Computed values

crystal	space group	system	theory	remark	result	experiment
Ga2Te2IBr	Cm	-	r²SCAN+rVV10	-	occupation n_4s per Ga atom 1.1; band center ε_4s − E_VBM of occupied Ga states -6.69 eV; occupation n_4p per Ga atom 1.8; occupation n_5s per Te atom 1.7; band center ε_5s − E_VBM of occupied Te states -10.46 eV; occupation n_5p per Te atom 4.1	-
monoclinic V₄Mn₅O₁₂	C2/c, no. 15	-	r²SCAN+U	-	atomic volume 11 Å³ per atom	-
tetragonal Pd₄Ni₅	I4/mmm, no. 139	-	r²SCAN	-	product of resistivity and electron mean free path along the least favourable axis 7.58 ×10⁻¹⁶ Ω m²; spin polarization of the current 36 %	-
tetragonal Ga₂CS	I-42d, no. 122	-	HSE	-	theoretical band-gap energy 2.5 eV	-
hexagonal Al₃IrHf₃Si₂	P-62m, no. 189	-	r²SCAN	-	density of states at the Fermi level 0.60 per eV per atom	-
tetragonal WCuO₄	I4₁/a, no. 88	-	r²SCAN+U	-	modulus of elasticity in shear 64 GPa; Young's modulus 169 GPa	-
trigonal PbHf₂Ba₃O₉	P-3m1, no. 164	-	GGA-PBEsol	-	elastic constant C33 258.6 GPa; elastic constant C44 94.36 GPa; Poisson's ratio from the Hill-averaged bulk and shear moduli 0.257; longitudinal wave speed c_L in a polycrystal 5.667 km/s; aggregate shear-wave velocity V_S 3.239 km/s; Θ_D (elastic) 437.0 K	-
beta-MoAg₂O₄	-	-	r²SCAN+D4	-	lattice parameter along the a axis 9.257 angstrom	a = 9.312 Å (spinel (H1_1))
LaMg2Al	F-43m	-	r²SCAN	-	average La Bader charge 0.72 e; average Mg Bader charge 0.71 e; average Al Bader charge -2.14 e	-
amorphous Ag13Te87	-	-	r²SCAN+rVV10	a learned potential made the glass	gravimetric density 6.296 g/cm^3; Young's modulus 25.563 GPa; average number of nearest neighbors per atom 3.076; average bond length 2.885 angstrom; formation energy 0.092 eV/atom	-
orthorhombic ordered Cd₀.₂₅Mg₀.₇₅S	Pmm2, no. 25	-	HSE	-	theoretical smallest direct gap 3.659 eV; median energy of optical transitions 8.070 eV	-
tetragonal Ga₂AgLiS₄	I-42m, no. 121	-	r²SCAN	-	average high-frequency dielectric constant 5.333; long-wavelength refractive index n_∞ averaged over polarisation directions 2.309	-
crystalline Zr3MoC4 on amorphous Al2O3 with 4.5 O/nm² between them	-	-	r²SCAN	a learned potential made the glass	metal work function after separation from the dielectric 4.676 eV	-
LiTaNb2HO3	P4/mmm	-	r²SCAN	-	bulk modulus 237 GPa	-
monoclinic RbSi₃BO₈	C2, no. 5	-	r²SCAN	-	occupation n_4p per Rb atom 6.0; band center ε_4p − E_VBM of occupied Rb states -8.24 eV; occupation n_3p per Si atom 0.9; band center ε_3p − E_VBM of occupied Si states -5.03 eV; occupation n_2p per B atom 1.1; band center ε_2p − E_VBM of occupied B states -5.55 eV	-
P63/mmc Ho(10-11) on Pnma YF3(010)	-	-	r²SCAN+rVV10	this method failed a lab check: work of separation	separation work 0.987 J m⁻²	-
tetragonal CdRb₂F₂I₂	I4/mmm, no. 139	biaxially strained by -1.5% in the (001) plane, cell otherwise fixed	SOGGA	-	static k value 7	-
I4/mmm MoSi2(001) on I4/mmm Tb2O2Te(103)	-	-	r²SCAN+rVV10	this method failed a lab check: work of separation	separation work 1.46 J m⁻²	-
KNaTeO3·3H2O	P31c	-	r²SCAN	-	largest phonon frequency in the Brillouin zone 3429 cm-1; zone-center wavenumber ν_LO of the highest longitudinal mode 3428 cm-1; phonon band center 857 cm-1; Debye temp. (from avg. phonon frequency) 1644 K; largest frequency gap in the phonon band structure 1512 cm-1; zero-point vibrational energy (ZPVE) 159.4 meV atom⁻¹	-
delafossite ScCuO₂	R-3m, no. 166	-	r²SCAN+U+rVV10	-	theoretical lowest direct bandgap 2.98 eV	optical gap = 3.88 eV (3-layer polytype, powder, UV-vis absorption spectra)
ilmenite SnMgO₃	-	Sn antisite on the Mg site (Sn_Mg), at the chemical potential limit most favorable to the defect	r²SCAN with HSE06 band edges	further charges may be stable	E_form at the VBM (q = +2) -5.75 eV	-
monoclinic La₆PSe₂S₃	C2/m, no. 12	-	r²SCAN+rVV10	-	elastic stiffness constant C11 185 GPa; elastic stiffness constant C12 27.0 GPa; elastic stiffness constant C13 32.1 GPa; elastic stiffness constant C22 137 GPa; elastic stiffness constant C23 82.8 GPa; elastic stiffness constant C33 129 GPa	-
YAgO2	P63/mmc	-	r²SCAN	-	frequency of the lowest Γ-point optical mode (negative values denote imaginary frequencies) 28.95 cm-1; average high-frequency dielectric constant 4.600; long-wavelength refractive index n_∞ averaged over polarisation directions 2.145; n_e − n_o -0.058	-
orthorhombic AlCoFe₂	Immm, no. 71	-	r²SCAN	-	bulk modulus 158 GPa	-